Calculated properties

DFT (r2SCAN) gives zircon-type thulium vanadate (T = 300 K) a lattice thermal conductivity (a) of 6.9 W/(m K), a lattice thermal conductivity (b) of 6.9 W/(m K) and a lattice thermal conductivity (c) of 8.6 W/(m K).
r²SCAN+U gives Ba2CoF6 (P-1) a rms displacement along one axis at 298 K (Ba) of 0.095 Å, a rms displacement along one axis at 298 K (Co) of 0.084 Å and a rms displacement along one axis at 298 K (F) of 0.126 Å.
WC gives As₄Mo₂TaW (Amm2, no. 38) (keeping the TaWMo₂P₄ lattice) a density of states within about 0.2 eV of the Fermi level of 0.377 states/eV per atom.
r²SCAN+rVV10 gives Mn₆Po₄Si (I4/mmm, no. 139) a shear modulus of 17 GPa and a Young's modulus of 42 GPa.
HSE06 + SOC gives Al6Ge5 (R-3c) a undoped conductivity over relaxation time (a, 600 K) of 0.0079 ×10¹⁸ per Ω m s, a undoped conductivity over relaxation time (a, 900 K) of 0.18 ×10¹⁸ per Ω m s, a undoped conductivity over relaxation time (c, 600 K) of 0.0038 ×10¹⁸ per Ω m s and a undoped conductivity over relaxation time (c, 900 K) of 0.10 ×10¹⁸ per Ω m s.
r²SCAN+rVV10 gives Br₈H₂TcTl (C2/m, no. 12) a distance to the next valence band of its spin of 0.13 eV.
DFT (r2SCAN) predicts that Ba6Ti5OS15 (C2221) has a bulk modulus of 51 GPa.
DFT (r2SCAN) predicts that OSb₂Se₂ (Cmc2₁, no. 36) has a hole mass (along c) of 0.53 m_e, a hole mass (along b) of 0.56 m_e and a hole mass (along a) of 0.64 m_e.
DFT (LDA) predicts that BaMgSr₂ (P4/mmm, no. 123) (keeping the BaSr₂Zn lattice) has a density of states within about 0.2 eV of the Fermi level of 1.273 states/eV per atom and a mean Fermi velocity of 2.604 10⁵ m/s.
PBEsol, with faces that a learned potential relaxed and DFT didn't gives calcium metaborate(I) a formation energy of a 5 nm particle, from slabs that a learned potential relaxed and DFT didn't of -2.688 eV per atom.
DFT (r2SCAN) gives LaMg₁₁Zn (C2/m, no. 12) a mean Bader charge (La) of 1.09 e and a mean Bader charge (Zn) of -4.63 e.
DFT (PBEsol) predicts that Al₃Hf₃Nb₂ (P6₃/mcm, no. 193) has a mean energy of a set of vacancies of 2.76 eV.
DFT (r2SCAN) predicts that triclinic rubidium niobate (remark: without LO-TO splitting) has a top optical phonon of 879 cm-1.
DFT (r2SCAN) predicts that AgCoS₂ (R3̄m, no. 166) has a bulk modulus of 100 GPa.
DFT (r2SCAN) predicts that the (01-12) surface of LaBN2 (R-3c) has a surface ionization energy of 2.67 eV.
DFT (r2SCAN) predicts that Er₃P₆Pd₂₀ (Fm3̄m, no. 225) has an interband ε2 (3 eV) of 11 and an interband ε2 (5 eV) of 6.6.
PBEsol+DMFT at 600 K with a fixed double counting, paramagnetic predicts that Co₂ScTl (Pmma, no. 51) (double counting: fixed, kelvin: 600) has a paramagnet's gap by DMFT of 0.0 eV, a mass enhancement by DMFT of 1.90, an electronic heat capacity coefficient γ by DMFT, per formula unit of 31.2 mJ/(mol K²), a paramagnet's largest lasting local moment along one axis by DMFT of 0.70 μB and a largest instantaneous local moment along one axis by DMFT of 1.56 μB.
r²SCAN+rVV10 gives Cl₆CsKPa (P3̄1c, no. 163) a magnetisation of 0.037 T.
Experiment gives BaCrO4 (Pnma) a field gradient asymmetry of 0.16 (for Cr, at room temperature, by nuclear magnetic resonance, on a powder). DFT (r2SCAN) predicts that barium chromate (P2₁/c, no. 14) has a field gradient Vzz (Ba) of 7.77 ×10²¹ V/m², a field gradient's asymmetry (Ba) of 0.22, a quadrupole coupling size (Ba) of 44.3 MHz, a highest NQR line (Ba) of 22.3 MHz, a field gradient Vzz (Cr) of -1.51 ×10²¹ V/m² and a field gradient's asymmetry (Cr) of 0.79.
hybrid DFT (HSE06) gives Na2Si3P3 (C2/m) a calculated band gap of 1.85 eV.
r²SCAN+rVV10 predicts that orthorhombic perovskite cesium calcium iodide has an energy of formation of -1.84 eV/atom.
r²SCAN+rVV10 with HSE06 band edges predicts that Amm2 La4O4Se3(100) on Fm-3m LiI(100) has a valence offset (film less substrate) of 0.92 eV and a conduction offset (film less substrate) of -1.81 eV.
r²SCAN and r²SCAN+rVV10 predicts that AuCsS (Cmcm, no. 63) has a static permittivity of 7.4.
r²SCAN+rVV10 with HSE06 band edges predicts that a N_S center in hafnium disulfide (R3̄m, no. 166) (6c site at fractional coordinates (0, 0, 0.21), growth optimized for forming this defect) (remark: further charges may be stable) has a formation energy with Fermi level at valence band top (charge +1) of 2.37 eV, a formation energy with Fermi level at valence band top (charge 0) of 1.98 eV and a formation energy with Fermi level at valence band top (charge -1) of 2.07 eV.